Calculated properties

We ran r²SCAN on Ir2ScO6 [P-31m] and found that its energy above hull (E_hull) is 110 meV per atom, its cohesive energy (E_coh) is 5.52 eV/atom, its total density of states (TDOS) at EF is 0.45 per eV per atom, its γ_bare is 9.63 mJ/(mol K²), its volumetric mass density is 8.56 g/cc and its E_form (SOC) is -1.626 eV/atom.

We ran r²SCAN on DyCoIn5 [P4/mmm] and found that its energy above hull (E_hull) is 0.0 meV per atom, its total density of states (TDOS) at EF is 0.31 per eV per atom, its γ_bare is 5.11 mJ/(mol K²) and its volumetric mass density is 8.63 g/cc.

We ran r²SCAN on Ba16Rh3Au5 [Cm] and found that its energy above hull (E_hull) is 7 meV per atom, its cohesive energy (E_coh) is 3.20 eV/atom, its total density of states (TDOS) at EF is 0.63 per eV per atom, its γ_bare is 35.5 mJ/(mol K²), its volumetric mass density is 5.15 g/cc and its E_form (SOC) is -0.447 eV/atom.

We ran r²SCAN on TaEuNaKO5 [P4/nmm] and found that its isochoric heat capacity CV at T = 50 K is 40.5 J/(mol K), its isochoric heat capacity CV at T = 100 K is 93.6 J/(mol K), its isochoric heat capacity CV at T = 200 K is 153.0 J/(mol K), its isochoric heat capacity CV at T = 298 K is 181.8 J/(mol K), its isochoric heat capacity CV at T = 600 K is 211.5 J/(mol K) and its isochoric heat capacity CV at T = 1000 K is 219.6 J/(mol K).

We ran PBEsol+DMFT on Ag5Ti [Cmmm] (fixed MnAg5 cell) and found that its γ is 26.088 mJ/(mol K²).

We ran r²SCAN on AgInGaSn [Pmm2] and found that its energy above hull (E_hull) is 95 meV per atom, its cohesive energy (E_coh) is 2.78 eV/atom, its total density of states (TDOS) at EF is 0.34 per eV per atom, its γ_bare is 3.24 mJ/(mol K²), its volumetric mass density is 7.76 g/cc and its E_form (SOC) is 0.064 eV/atom.

We ran r²SCAN on Ir4MgSr2Sb3 [P-4m2] and found that its energy above hull (E_hull) is 61 meV per atom, its cohesive energy (E_coh) is 4.74 eV/atom, its total density of states (TDOS) at EF is 0.65 per eV per atom, its γ_bare is 15.3 mJ/(mol K²), its volumetric mass density is 10.34 g/cc and its E_form (SOC) is -0.570 eV/atom.

When Co3Se4 [C2/m] (double counting: fixed, bands: pbesol, kelvin: 600) is calculated with PBEsol+DMFT at 600 K with a fixed double counting, the minimum of the magnetic-ion character at the VBM and at the CBM (DMFT, 0 if gapless or if the gap is set by a wide band) is 0.00 % and the electronic heat capacity coefficient by DMFT is 14.28 mJ/(mol K²).

When Sn2Ru [I4/mcm] is calculated with PBEsol+DMFT, the γ is 5.250 mJ/(mol K²).

When δ′-NbN (P = 10 GPa) is calculated with r²SCAN, the entropy at 298.15 K is 29.14 J/(mol K). In the lab, NbN (phase not stated) at ambient pressure shows a standard entropy of 34.5 J/(mol K) (298 K).

We ran r²SCAN on Sc5YN6 [C2/m] and found that its S_vib(50 K) is 4 J/(mol K), its S_vib(100 K) is 30 J/(mol K), its S_vib(200 K) is 116 J/(mol K), its S_vib(298 K) is 198 J/(mol K), its S_vib(600 K) is 379 J/(mol K) and its S_vib(1000 K) is 526 J/(mol K).

We ran r²SCAN on Pb3Pt3GdCe2 [Amm2] and found that its energy above hull (E_hull) is 4 meV per atom, its cohesive energy (E_coh) is 5.10 eV/atom, its total density of states (TDOS) at EF is 0.41 per eV per atom, its γ_bare is 8.64 mJ/(mol K²), its volumetric mass density is 12.69 g/cc and its E_form (SOC) is -0.919 eV/atom.

When Cu4S3O [I-42m] (P = 2.5 GPa) is calculated with PBEsol+DMFT, the γ is 7.080 mJ/(mol K²).

We ran r²SCAN on ZnNi2Tb2 [Immm] and found that its energy above hull (E_hull) is 0.0 meV per atom, its total density of states (TDOS) at EF is 0.57 per eV per atom, its γ_bare is 6.75 mJ/(mol K²) and its volumetric mass density is 9.16 g/cc.

When W3InO9 [P6mm] is calculated with r²SCAN+U, the energy above hull (E_hull) is 49 meV per atom, the total density of states (TDOS) at EF is 0.10 per eV per atom, the γ_bare is 3.1 mJ/(mol K²) and the volumetric mass density is 7.44 g/cc.

When FeCoCaGe2 [I-4m2] (fixed CaIrFeGe2 cell) is calculated with PBEsol+DMFT, the γ is 13.080 mJ/(mol K²).

We ran r²SCAN on PdTi4N2 [Cmcm] and found that its energy above hull (E_hull) is 38 meV per atom, its cohesive energy (E_coh) is 5.97 eV/atom, its total density of states (TDOS) at EF is 0.58 per eV per atom, its γ_bare is 9.52 mJ/(mol K²) and its volumetric mass density is 6.21 g/cc.

We ran r²SCAN on Sn2NiSr [Pnma] and found that its energy above hull (E_hull) is 33 meV per atom, its cohesive energy (E_coh) is 3.73 eV/atom, its total density of states (TDOS) at EF is 0.41 per eV per atom, its γ_bare is 3.84 mJ/(mol K²), its volumetric mass density is 6.40 g/cc and its E_form (SOC) is -0.486 eV/atom.

When RhSbS [Pca21] is calculated with r²SCAN, the isochoric heat capacity CV at T = 50 K is 12.9 J/(mol K), the isochoric heat capacity CV at T = 100 K is 37.5 J/(mol K), the isochoric heat capacity CV at T = 200 K is 60.6 J/(mol K), the isochoric heat capacity CV at T = 298 K is 67.8 J/(mol K), the isochoric heat capacity CV at T = 600 K is 72.9 J/(mol K) and the isochoric heat capacity CV at T = 1000 K is 74.1 J/(mol K).

When Am2ON [R-3m] is calculated with r²SCAN, the energy above hull (E_hull) is 0.0 meV per atom, the cohesive energy (E_coh) is 5.16 eV/atom, the total density of states (TDOS) at EF is 0.62 per eV per atom, the γ_bare is 5.88 mJ/(mol K²), the volumetric mass density is 13.43 g/cc and the E_form (SOC) is -2.148 eV/atom.

We ran r²SCAN+rVV10 on CsCl-type CsBr [Pm-3m] and found that its isochoric heat capacity CV at T = 50 K is 37.0 J/(mol K), its isochoric heat capacity CV at T = 100 K is 46.0 J/(mol K), its isochoric heat capacity CV at T = 200 K is 48.8 J/(mol K), its isochoric heat capacity CV at T = 298 K is 49.4 J/(mol K), its isochoric heat capacity CV at T = 600 K is 49.8 J/(mol K) and its isochoric heat capacity CV at T = 1000 K is 49.8 J/(mol K). In experiments on it, the heat capacity is 52.18 J/(mol K) (298.15 K).

We ran PBEsol+DMFT at 600 K with a fixed double counting, paramagnetic on A15 IrTi3 and found that its PM-state E_gap (DMFT) is 0.0 eV, its m*/m_band (DMFT) is 1.19, its coefficient of the T-linear electronic heat capacity per formula unit in DMFT is 18.2 mJ/(mol K²), its DMFT local moment μ_loc (instantaneous) is 1.633 Bohr magnetons and its long-lived local magnetic moment (DMFT) is 0.19 Bohr magnetons. Experimentally, IrTi3 (Pm-3n) has a band gap of 0 eV (a metal, no gap) and a Sommerfeld coefficient of 22.48 mJ/(mol K²) (from the heat capacity, on a polycrystal).

We ran r²SCAN on PtFe2W [P4/mmm] and found that its energy above hull (E_hull) is 195 meV per atom, its cohesive energy (E_coh) is 5.74 eV/atom, its total density of states (TDOS) at EF is 0.63 per eV per atom, its γ_bare is 5.96 mJ/(mol K²), its volumetric mass density is 15.15 g/cc and its E_form (SOC) is 0.008 eV/atom.

We ran r²SCAN on ordered BaIn0.5Al0.5 [Imm2] and found that its energy above hull (E_hull) is 69 meV per atom, its cohesive energy (E_coh) is 2.88 eV/atom, its total density of states (TDOS) at EF is 0.66 per eV per atom, its γ_bare is 3.12 mJ/(mol K²) and its volumetric mass density is 4.87 g/cc.

We ran r²SCAN on Al2ZnPd4Y [R-3m] and found that its energy above hull (E_hull) is 68 meV per atom, its cohesive energy (E_coh) is 4.46 eV/atom, its total density of states (TDOS) at EF is 0.41 per eV per atom, its γ_bare is 7.68 mJ/(mol K²) and its volumetric mass density is 7.90 g/cc.

When Mn3P2O8 [P21/c] is calculated with r²SCAN+U, the S_vib(50 K) is 17 J/(mol K), the S_vib(100 K) is 62 J/(mol K), the S_vib(200 K) is 159 J/(mol K), the S_vib(298 K) is 238 J/(mol K), the S_vib(600 K) is 417 J/(mol K) and the S_vib(1000 K) is 569 J/(mol K). Measurements on Mn3P2O8 (phase not stated) find a standard entropy of 300 J/(mol K) (298 K).

We ran r²SCAN+rVV10 on a-Zr-La-Ti-O (cation ratio Zr:La:Ti = 73:21:6) (remark: a learned potential made the glass) and found that its vibrational entropy at 300 K is 2.42 k_B per atom and its zero-point vibrational energy is 65.0 meV per atom.

When Be2Si2AsP3 [C2] is calculated with r²SCAN, the isochoric heat capacity CV at T = 50 K is 16.0 J/(mol K), the isochoric heat capacity CV at T = 100 K is 54.4 J/(mol K), the isochoric heat capacity CV at T = 200 K is 117.6 J/(mol K), the isochoric heat capacity CV at T = 298 K is 152.0 J/(mol K), the isochoric heat capacity CV at T = 600 K is 185.6 J/(mol K) and the isochoric heat capacity CV at T = 1000 K is 194.4 J/(mol K).

We ran r²SCAN on NiCu2SbS4 [I-42m] and found that its energy above hull (E_hull) is 95 meV per atom, its cohesive energy (E_coh) is 3.64 eV/atom, its total density of states (TDOS) at EF is 0.30 per eV per atom, its γ_bare is 5.76 mJ/(mol K²), its volumetric mass density is 4.70 g/cc and its E_form (SOC) is -0.286 eV/atom.

We ran r²SCAN on Ga5FeY [P4/mmm] and found that its energy above hull (E_hull) is 8 meV per atom, its cohesive energy (E_coh) is 3.66 eV/atom, its total density of states (TDOS) at EF is 0.25 per eV per atom, its γ_bare is 4.06 mJ/(mol K²) and its volumetric mass density is 6.71 g/cc.

When weberite-type NbLa3O7 [Pnma] is calculated with r²SCAN, the S_vib(50 K) is 24 J/(mol K), the S_vib(100 K) is 76 J/(mol K), the S_vib(200 K) is 179 J/(mol K), the S_vib(298 K) is 263 J/(mol K), the S_vib(600 K) is 434 J/(mol K) and the S_vib(1000 K) is 570 J/(mol K).

When MgSrH4 [Cmc21] is calculated with r²SCAN, the S_vib(50 K) is 8.4 J/(mol K), the S_vib(100 K) is 25.2 J/(mol K), the S_vib(200 K) is 55.2 J/(mol K), the S_vib(298 K) is 81.0 J/(mol K), the S_vib(600 K) is 148.2 J/(mol K) and the S_vib(1000 K) is 213.0 J/(mol K).